DFT results

## V2CuAl (P21/m), (001) slab, terminated by CuAl over 2 V
r2SCAN meta-GGA results
outer atoms move out from slab middle (Al): 0.09 Å
outer atoms move out from slab middle (Cu): -0.12 Å

## RhPdSb4 (P21/c)
r2SCAN meta-GGA results
calculated band gap: 0.0 eV

## La2PdSn (P4/mmm)
LDA (VWN) results
density of states within about 0.4 eV of the Fermi level: 0.897 states/eV per atom

## GeP (R-3m), sheet, thickness 1 layer
r2SCAN+D3(BJ) results
cleavage energy: 0.3 J/m²

## Pd2In3 (P-3m1), Ga_In (11-fold site), 1 in every 27 substituted
DFT (PBEsol) results
density of states within about 0.4 eV of the Fermi level: 0.271 states/eV per atom

## Ti3MoC4 (C2/m), (010) slab, 4.6 Å thick layer
DFT (PBEsol) results
surface energy: 3.7 J/m²

## C10H18AgN3O6 (P-1)
r2SCAN+rVV10 results
bulk over shear modulus: 2.62
longitudinal sound speed: 3.80 km/s
transverse sound speed: 1.91 km/s
mean sound speed: 2.14 km/s
Debye temperature: 310 K
minimum lattice thermal conductivity: 1.0 W/(m K)

## KInSiF6 (P312)
r2SCAN meta-GGA results
field gradient Vzz (K): 3.44 ×10²¹ V/m²
field gradient's asymmetry (K): 0.00
quadrupole coupling size (K): 5.02 MHz
highest NQR line (K): 2.51 MHz
field gradient Vzz (In): 0.35 ×10²¹ V/m²
field gradient's asymmetry (In): 0.00

## Sr2HfVO6 (C2/m)
r2SCAN+U results
elastic constant (C46): -7.7 GPa

## SmMo6S8 (R-3)
r2SCAN meta-GGA results
elastic constant (C15): 2.5 GPa

## InSiSe3 (C2/m), Br_Se, most favourable growth environment for this defect, position 4i, (x, y, z) = (0.31, 0, 0.39)
r2SCAN+rVV10 with HSE06 band edges results
formation energy with Fermi level at valence band top (charge +1): 0.09 eV
formation energy with Fermi level at valence band top (charge -1): 2.02 eV

## AgGa5 (P4/mmm)
r2SCAN meta-GGA results
interband ε2 (3 eV): 5.8
interband ε2 (5 eV): 1.6

## Sr3MnO5 (P4/mmm)
r2SCAN+U results
formation energy: -2.8 eV per atom

## calcite-type GaBO3, electrons
HSE06 + SOC results
Seebeck coefficient at 900 K (doping 1e+18 per cm³): -587 μV/K
Seebeck coefficient at 900 K (doping 1e+19 per cm³): -389 μV/K
Seebeck coefficient at 900 K (doping 1e+20 per cm³): -200 μV/K
Seebeck coefficient at 900 K (doping 1e+21 per cm³): -62 μV/K

## Cs4LiMn3Br12 (Im-3m)
r2SCAN+U+rVV10 results
field gradient's asymmetry (Mn): 0.00
quadrupole coupling size (Mn): 22.2 MHz
highest NQR line (Mn): 6.66 MHz

## NiCo3Se8 (C2/m), selenium vacancy diffusion, path: the easiest
r2SCAN+rVV10 on a learned potential's paths results
migration barrier: 1.43 eV

## LaAcS3 (Pnma)
r2SCAN+rVV10 results
energy above hull: 0.0 meV/atom
cohesive energy: 6.01 eV/atom
density: 5.84 g/cm³
formation energy with spin-orbit coupling: -2.552 eV/atom

## CeCoGe (P4/nmm)
r2SCAN meta-GGA results
volume: 20 Å³ per atom
experiment: volume = 19.90 Å³/atom (diffraction)

## ordered Mg0.5Cd0.5Se (P-4m2), Eu_Cd, at the chemical potential limit most favorable to the defect
r2SCAN+rVV10 with HSE06 band edges results
formation energy with Fermi level at valence band top (charge +1): 0.36 eV
formation energy with Fermi level at valence band top (charge 0): 1.17 eV

## SrIrPd2Ga4 (R-3m)
r2SCAN meta-GGA results
wavelength (dip in reflectance): 410 nm
reflectance (dip in reflectance): 33 %

## TlCuMnCl6 (C2)
r2SCAN+U+rVV10 results
effective density of valence states at 300 K: 5e+19 per cm³
distance to the next valence band of its spin: 0.37 eV
distance to the valence top of the other spin: 0.22 eV

## K2Se5 (P212121)
G0W0 with spin-orbit coupling results
calculated band gap: 1.8 eV

## MgP2O6 (P-31m)
HSE06 hybrid DFT results
formation energy: -2.3 eV per atom

## Ag4Sn (I4/m)
r2SCAN meta-GGA results
remark: metallic, and in good metals electrons carry most of the heat
bulk over shear modulus: 4.05
longitudinal sound speed: 3.52 km/s
transverse sound speed: 1.52 km/s
mean sound speed: 1.71 km/s
Debye temperature: 193 K
minimum lattice thermal conductivity: 0.52 W/(m K)